InP, -2.25% [001] uniaxial strain, lateral dimensions fixed | PET-OMat-S (machine-learned potential) | elastic strain energy 3.441 meV/atom | applied uniaxial stress (σ > 0 for tension) -1.900 GPa
LiGaCl4 in P21/c, gap: G0W0 | the Bethe-Salpeter equation (on r2SCAN's bands) | S_1 exciton binding energy (BSE) 1.582 eV | splitting between the lowest singlet and the lowest bright exciton 146 meV | energy of the first non-dark singlet exciton relative to the lowest singlet 14 meV | total oscillator strength per unit volume of the lowest-energy bright exciton 0.14 per nm³ | polarization-maximized oscillator strength of the lowest bright excitonic transition 0.4 per nm³ | singlet–triplet energy gap ΔE_ST 366.0 meV
rutile SnO2 in P42/mnm, -0.5% uniaxial strain along [001] | rigid-ion Morse (force field) (remark: without LO-TO splitting) | ω_max(Γ) 858 cm-1 [observed: unstrained SnO2 (rutile, P42/mnm): highest zone-centre phonon 782 cm⁻¹ (single crystal, B2g, Raman active)]
BaTiSi₃O₉ in P6₃ | r2SCAN+rVV10 | ρ_calc 3.51 g/cc | decomposition energy (negative if stable) 41 meV/atom | cohesive energy E_c 6.58 eV/atom [observed: BaTiSi3O9 (benitoite, P-6c2): density 3.64 g/cm³]
Cs₃AuSn₂ in I4̄2m | r²SCAN | E_form -0.34 eV/atom
TlAl2TeBr5 in P-1 | the Bethe-Salpeter equation (on r2SCAN's bands) | S_1 exciton binding energy (BSE) 1.296 eV | splitting between the lowest singlet and the lowest bright exciton 489 meV | energy of the first non-dark singlet exciton relative to the lowest singlet 424 meV | total oscillator strength per unit volume of the lowest-energy bright exciton 0.25 per nm³ | polarization-maximized oscillator strength of the lowest bright excitonic transition 0.7 per nm³ | singlet–triplet energy gap ΔE_ST 413.2 meV
LuZrO3Cl in P4/nmm | optB86b-vdW | total magnetic moment per atom 0.00 μ_B/atom
Cd5Si5Sb2As8 in I-4 | r²SCAN | cell volume per atom 25.1 Å^3/atom
Ta3Co8Si3 in Fm-3m, no spin | r²SCAN | ρ_calc 10.97 g/cc | cohesive energy E_c 5.76 eV/atom | DOS at the Fermi level 0.962 per eV per atom
Fe₇NiN₂ in Amm2 | r²SCAN | maximum on-site magnetic moment 2.82 μB | spontaneous magnetization 2.18 T | spin polarization ratio at the Fermi energy (absolute value) 82 % | energy change from FM to the most stable non-FM ordering 79 meV per magnetic atom
SrSnN₂ in I4̄2d | DD-r2SCANH with spin-orbit coupling | calculated electronic band gap 2.64 eV
rock-salt LaAs | LDA | isotropic shear modulus μ (Hill approximation) 46.45 GPa | VRH Young's modulus 116.0 GPa | elastic stiffness coefficient c11 184.4 GPa | elastic stiffness coefficient c12 23.02 GPa | elastic stiffness coefficient c44 31.54 GPa | Poisson's ratio from the Hill-averaged bulk and shear moduli 0.248
TiGa₃ in P4/mmm | PBE | cell volume per atom 17.3 Å^3/atom [observed: TiGa3 (I4/mmm): volume 15.67 Å³/atom (diffraction)]
SrPbTeO₆ in P312 | r2SCAN+rVV10 | E_form -1.70 eV/atom
Cs4Te2Cl3 in I4/mmm | r2SCAN+rVV10 | ρ_calc 4.37 g/cc | decomposition energy (negative if stable) 42 meV/atom | cohesive energy E_c 3.12 eV/atom | DOS at the Fermi level 0.07 per eV per atom
CaBiI₂ in R3̄m | HSE06 with spin-orbit coupling | HSE06 band gap including spin–orbit coupling 0.24 eV | topological gap (HSE06) 0.24 eV
Na₅Ca₃Mn₂Se₁₀ in C2/m | r²SCAN | calculated electronic band gap 0.00 eV
AgCuSn₂ in P3̄m1 | MACE-MPA-0 (machine-learned potential) | min. optical phonon freq. at Γ (imag. as negative) 77.69 cm-1
Cs₃AuO₃ in C2/m | HSE06 | calculated electronic band gap 3.31 eV
V₂Se₂S in C2/m | r²SCAN | total magnetic moment per atom 0.00 μ_B/atom
cubic BN | PBEsol (remark: without LO-TO splitting) | ω_max(Γ) 1051 cm-1 [observed: highest zone-centre phonon 1056 cm⁻¹ (zinc blende (cubic), Raman scattering)]
rutile RuO₂, under biaxial strain of -3% in the (001) plane | PBEsol | (ρλ)_c 12.02 10⁻¹⁶ Ω m² | elastic strain energy 26.11 meV/atom | half-trace of the in-plane stress tensor (compression negative) -14.52 GPa
V₂O₃F in Imma | HSE06+D3 | E_form -2.76 eV/atom
Pt₂Pb₃ in P6₃/mmc | r²SCAN | ρ_calc 13.85 g/cc | decomposition energy (negative if stable) -4 meV/atom | cohesive energy E_c 4.23 eV/atom | DOS at the Fermi level 0.38 per eV per atom